composition & method & unit-cell volume [Å³] \\
\hline
CdSe (β (cubic), F-43m, 8 atoms per cell) & experiment & 221 \\
C7H11ClN2O2S (P-1, Z = 2, 100 K, diffraction) & experiment & 489 \\
MoTe2 (orthorhombic Td, Pmn21, Z = 4, single crystal, 115 K, Pmn2_1 setting, synchrotron single-crystal X-ray diffraction) & experiment & 304 \\
C14H24Br3CoN4 (P-1, 46 atoms per cell, 100 K, diffraction) & experiment & 449 \\
Nb2Co4O9 (Nb2Mn4O9 type, P-3c1, Z = 2) & experiment & 329 \\
Sr19In8N7 (Fm-3m, Z = 4, X-ray powder diffraction) & experiment & 3800 \\
Li7NbN4 (Pa-3, Z = 8, diffraction) & experiment & 950 \\
Ca2Mg5Si8O22F2 (C2/m, 78 atoms per cell, diffraction) & experiment & 898 \\
TiS2 (C6, P-3m1, 3 atoms per cell, 298 K, Ti1+xS2, x near 0) & experiment & 57 \\
Ca(FeSb3)4 (Im-3, Z = 2, powder, 3 K, diffraction) & experiment & 764 \\
ZnS (sphalerite, F-43m, 8 atoms per cell) & experiment & 158 \\
KOs2O6 (β-pyrochlore, Fd-3m, Z = 8) & experiment & 1030 \\